Within r²SCAN, Li2Mg3Si2 in R-3m is found to have a ρ of 1.91 g cm⁻³, an energy above the lowest-energy combination of other phases of 45 meV/atom, a cohesive energy of 2.72 eV/atom and a total DOS at the Fermi energy of 0.12 per eV per atom.

Within r2SCAN+rVV10, C4H4CdN10 in Pbcn (remark: without LO-TO splitting) is found to have an ω_max(Γ) of 3595 1/cm.

Nb5In in Cmmm was studied in r²SCAN, where its Nb 4d partial density of states at the Fermi level per eV per Nb atom equals 0.78, its In 5s partial density of states at the Fermi level per eV per In atom equals 0.024 and its In 5p partial density of states at the Fermi level per eV per In atom equals 0.25.

Within r2SCAN+rVV10 shifted to the HSE06 gap, C17H15NNiO5S in P-1 is found to have a refractive index extrapolated to infinite wavelength of 1.76, an electronic contribution to the dielectric constant of 3.09, a RI at 589 nm of 1.80, a birefringence in the long-wavelength limit of 0.249, an optical anisotropy Δn (589 nm) of 0.276 and an Abbe value of 26.

Within r²SCAN, K5V3O10 in P41212 is found to have a formation energy from the elements of -2.50 eV/atom.

CsKPdCl4 in Pmmm (-1.5% biaxial strain in the (001) plane) was studied in r²SCAN (remark: without LO-TO splitting), where its ω_max(Γ) equals 322 1/cm.

Within r2SCAN+rVV10 with HSE06 band edges, triclinic HfZrO4(001) [baddeleyite (001)]/tetragonal Ba3SiO5(001) is found to have a VBO (film − the substrate) of -1.86 eV and a CBO (film − the substrate) of -1.43 eV.

Within PBEsol, ZrNbMoPd in F-43m is found to have a single-crystal elastic constant C44 of 73.95 GPa, a Drude plasma energy ħω_p averaged over directions of 4.403 eV, a direction-averaged ρλ of 10.34 10⁻¹⁶ Ω m², a Poisson's ratio (Voigt–Reuss–Hill average) of 0.345, a speed of sound (longitudinal, polycrystalline) of 5.433 km s⁻¹ and a polycrystalline transverse sound velocity of 2.642 km s⁻¹.

Cr2GeS4 in Fd-3m was studied in r²SCAN, where its imaginary dielectric function ε2 (interband only) at 3 eV equals 8.1 and its imaginary dielectric function ε2 (interband only) at 5 eV equals 9.2.

Within r2SCAN+rVV10 shifted to the HSE06 gap, K2PbSnTe4 in I-42m is found to have an ordinary refractive index at 589 nm of 3.49 and a refractive index at 589 nm for light polarized along c of 4.02.

Within r²SCAN, Co3Ni12Rh in P4/mmm is found to have a Js of 1.06 T and a spin polarization at EF of -71 %.

Within r2SCAN+rVV10, Rb4CuAgP2 in C2/m is found to have a shortest Cu–P distance of 2.23 angstrom, a shortest Ag–P distance of 2.44 angstrom and a shortest Rb–P distance of 3.47 angstrom.

Within r2SCAN+U, BiCrGeO6 in P4_2nm is found to have a K/μ of 1.98, a P-wave velocity VP of 6.87 km s⁻¹, a transverse speed of sound of 3.77 km s⁻¹, an average sound velocity of 4.20 km s⁻¹, a Debye temperature of 564 K and a minimum lattice thermal conductivity of 1.6 W m⁻¹ K⁻¹.

Au4GaSn in C2/m was studied in r²SCAN, where its imaginary dielectric function ε2 (interband only) at 3 eV equals 7.6 and its imaginary dielectric function ε2 (interband only) at 5 eV equals 4.8.

Within PBEsol+DMFT, the (11-20) face of SrNiCu2 in R-3m (4.1 Å film) is found to have a largest long-lived d-shell local moment in the paramagnetic state of 0.284 Bohr magnetons, a largest equal-time local magnetic moment of any d shell of 0.944 Bohr magnetons and a mass enhancement m*/m of 1.607.

Within r2SCAN+rVV10 with HSE06 band edges, P-4m2 AlInP2(112) [zincblende (110)] on P-3m1 SnSe2(0001) is found to have a VBO (film − the substrate) of 0.06 eV and a CBO (film − the substrate) of 0.98 eV.

RhGe in P21/c was studied in r²SCAN, where its Drude plasma energy ħΩ_p equals 1.63 eV, its √⟨v_F²⟩ equals 3.97 ×10⁵ m/s, its ρ·λ equals 78.5 ×10⁻¹⁶ Ω m², its ωp,min equals 1.55 eV, its highest plasma frequency ωp in any direction equals 1.76 eV and its resistivity scaling figure of merit ρλ for the best axis equals 75.7 ×10⁻¹⁶ Ω m².

Within r²SCAN, MgAgGa in P-62m is found to have a n(Ag 4d) per atom summed over filled states of 9.8, a normalized first moment of the occupied Ag 4d projected density of states about EF of -5.71 eV, a n(Ga 4s) per atom summed over filled states of 1.5, a normalized first moment of the occupied Ga 4s projected density of states about EF of -6.35 eV, a n(Ga 4p) per atom summed over filled states of 2.9 and a normalized first moment of the occupied Ga 4p projected density of states about EF of -3.15 eV.

Ca2Ce3PuN6 in C2/m was studied in r²SCAN, where its electric field gradient Vzz at Ca equals -0.26 ×10²¹ V/m², its ηQ(Ca) equals 0.04, its Ca quadrupolar coupling constant CQ (absolute value) equals 0.252 MHz and its highest pure quadrupole resonance frequency of calcium equals 0.054 MHz.

Within PET-MAD-S 1.6 (machine-learned potential), InGa3BBi5 in R3m is found to have a volume per atom of 31.0 Å3/atom.

Experiment gives unstrained Fe2B (I4/mcm) a volume of 9.24 Å³/atom (diffraction). Within r2SCAN+rVV10, Fe2B in I4/mcm (+2.4% biaxial strain in the (001) plane) (remark: doubtful) is found to have a volume per atom of 9.3 Å3/atom.

GaSiS3 in P-31m was studied in r2SCAN+rVV10, where its K0 equals 41 GPa.

Electrons as charge carriers in NaHF2 in R-3m was studied in HSE06+SOC, where its 900 K Seebeck coefficient when doped to 1e+18 carriers per cubic centimeter equals -575 μV K⁻¹, its 900 K Seebeck coefficient when doped to 1e+19 carriers per cubic centimeter equals -378 μV K⁻¹ and its 900 K Seebeck coefficient when doped to 1e+20 carriers per cubic centimeter equals -190 μV K⁻¹.

Within r2SCAN, with faces that a learned potential relaxed and DFT didn't, BaLaO in P4/nmm is found to have a nanoparticle formation energy ΔEf at a size of 5 nm, using slab models relaxed only with a machine-learned interatomic potential of -1.861 eV/atom.

CaFePdGe2 in I-4m2 was studied in r²SCAN, where its shortest Fe–Ge distance equals 2.48 angstrom, its shortest Pd–Ge distance equals 2.48 angstrom and its shortest Ca–Ge distance equals 3.21 angstrom.

Within r²SCAN, amorphous Co–Ta–Cu alloy (73 at.% Co, 17 at.% Ta and 10 at.% Cu) (remark: a learned potential made the glass) is found to have a mass density of 10.963 g cm⁻³, a mean coordination number (MCN) of 12.515, a mean bond length ⟨d⟩ of 2.585 angstrom and a ΔE_form of 0.094 eV/atom.

The fluorine interstitial in a-TaO (atomic ratio Ta:O = 28.6:71.4) (mean over sites) was studied in HSE06 (remark: this method missed its lab check; a learned potential made the glass), where its vertical level position in the gap measured from EV, charge change 0 to -1 equals 2.57 eV and its EC − Et, vertical transition 0 → -1 equals 2.33 eV.

Within r2SCAN+rVV10, Ba2ScNpS6 in P2_1/c is found to have a calculated Eg (direct) of 0.83 eV and a calculated band gap with SOC of 0.54 eV.

a-(Zr0.81Hf0.19)O2 was studied in r2SCAN+rVV10 (remark: a learned potential made the glass), where its mass density equals 6.270 g cm⁻³, its Young's modulus equals 132.998 GPa, its average cation coordination number equals 6.530, its mean bond length ⟨d⟩ equals 2.130 angstrom and its ΔE_form equals -3.670 eV/atom.

Mn2VO3(PO4) in Cm was studied in r2SCAN+U, where its average on-site IFC (Mn) equals 134 N/m, its average on-site IFC (V) equals 730 N/m, its average on-site IFC (P) equals 949 N/m and its average on-site IFC (O) equals 288 N/m.

Ca2CuZn in Amm2 was studied in r²SCAN, where its average QTAIM atomic volume of Ca equals 16.8 Å3, its average QTAIM atomic volume of Cu equals 32.9 Å3 and its average QTAIM atomic volume of Zn equals 33.5 Å3.

Within r²SCAN, Na3H2At in I4/mmm is found to have an electron effective mass of 0.46 m_e.